DFT results

At the r²SCAN with HSE06 band edges level, a B-on-Al antisite in Cu2AlBSe4 (I-4) (in the growth limit that most favours this defect) shows a defect formation energy with EF halfway between the VBM and CBM of 0.46 eV.

At the PBEsol level, a Mn-for-Nb substitution in NbPd2Al3 (P4/mmm) (1 out of 4) shows an average DOS within approximately ±0.4 eV of the Fermi level of 0.397 states/eV per atom, a DOS spin polarization near EF of -1.26 %, a cell spin magnetic moment of 2.78 Bohr magnetons and a largest single-site spin moment (m_max) of 3.003 Bohr magnetons.

According to r²SCAN with HSE06 band edges, Mg on Cu's site in 2H-YCuO2 (P63/mmc) (in the growth that favours it most) has an E_f(q = +1, EF = E_VBM) of 0.94 eV, an E_f(q = 0, EF = E_VBM) of 3.45 eV, an E_f(q = -1, EF = E_VBM) of 6.05 eV, an E_f(q = -2, EF = E_VBM) of 9.67 eV and an E_f(q = -3, EF = E_VBM) of 12.91 eV.

According to r2SCAN, RbSiH3 (P21/m) has a volume of 18 Å^3/atom.

According to r2SCAN, CaAcSb2 (P6_3/mmc) has a heat of formation of -1.2 eV per atom.

At the r2SCAN level, Ru2HfSb (P4/mmm) shows a Sb 5p orbital occupancy per atom of 3.2 and an occupied Sb 5p band center relative to the Fermi level of -5.43 eV.

At the r2SCAN level, Sr2TbRuO6 (P21/c) (at 600 K) shows a κ_lat (a axis) of 1.7 W/mK, a phonon thermal conductivity along b of 1.7 W/mK and a c-axis phonon thermal conductivity kph of 1.7 W/mK.

According to r2SCAN, YMnRuP2 (I-4m2) has an average Y Bader charge of 1.70 e, an average Mn Bader charge of 0.68 e, an average Ru Bader charge of -0.47 e and an average P Bader charge of -0.95 e.

According to r²SCAN with spin–orbit coupling, n-type conduction in Y4N2Te2S (C2/m) (remark: The undoped crystal's own electrons and holes change the coefficient by 10 μV/K or more up to 10¹⁸ per cm³ at 900 K, and the second set's often at heavier doping and lower temperature too. Those values hang on the gap, and on giving electrons and holes the same relaxation time. r2SCAN usually makes a gap too narrow. HSE06 gives these bands a gap of 1.51 eV) has a thermopower at 900 K for a doping level of 1e+18 cm⁻³ of -623 μV/K, a thermopower at 900 K for a doping level of 1e+19 cm⁻³ of -474 μV/K, a thermopower at 900 K for a doping level of 1e+20 cm⁻³ of -277 μV/K and a thermopower at 900 K for a doping level of 1e+21 cm⁻³ of -84 μV/K.

According to PBEsol+DMFT, Mo2VSnS8 (P3m1) has a largest persistent d-electron local moment in the paramagnet of 0.557 Bohr magnetons and a maximum short-time (τ = 0) d-shell moment of 1.836 Bohr magnetons.

At the r²SCAN+rVV10 level, Al2GeTe (I-42d) shows an E_above_hull of 0.0 meV/atom, a cohesive energy per atom of 3.76 eV per atom, a mass density of 3.98 g/cm^3 and a SOC-corrected formation energy of -0.244 eV per atom.

According to HSE06, Cs3MnBr5 (I4/mcm) has a theoretical band gap Eg of 4.9 eV.

At the r2SCAN level, Sc3IrIn2 (Cmmm) shows an average imaginary part of the interband relative permittivity (800–2500 nm) of 36.

At the r²SCAN+rVV10 level, MgS(100) [Fm-3m] with a Ta2Ni(211) [I4/mcm] overlayer (remark: this method failed a lab check: work of separation) shows a W_sep of 1.58 J/m2.

At the r2SCAN level, Sc4GeTe3 (I4/mmm) shows a first-neighbor distance r(Sc–Ge) of 2.64 angstrom and a first-neighbor distance r(Sc–Te) of 2.89 angstrom.

According to rVV10, SnGeSeTe (Pmc21) has a heat of formation of -0.2 eV per atom.

At the r2SCAN level, the (310) surface plane of HfNb8 (C2/m) (top layer HfNb8, then HfNb8) shows a surface energy σ of 2.1 J/m2.

According to r2SCAN, Rb2PdF3Br (Amm2) has a heat of formation of -2.2 eV per atom.

According to r2SCAN, Y2NiIn2Sn4 (Cmmm) has a wavelength at the reflectance minimum of 490 nm and a dip reflectance of 53 %.

At the rev-vdW-DF2 level, A15 trivanadium silicide shows an average DOS within approximately ±0.4 eV of the Fermi level of 1.280 states/eV per atom.

At the r2SCAN level, FeIr3 (C2/m) shows a first-neighbor distance r(Fe–Ir) of 2.67 angstrom.

At the PBEsol level, cubic CsPbCl3 (Pm-3m) shows a volume of 35 Å^3/atom. Measurements on it find a volume of 35.22 Å³/atom (diffraction).

At the r2SCAN level, Cs4RbCd3F12 (Im-3m) shows a Cd magnetic moment of 0.08 Bohr magnetons.

According to HSE06, the (110) surface of Ir3Rh5 (P4/mmm) (7.6 Å film) has a work function of 5.4 eV.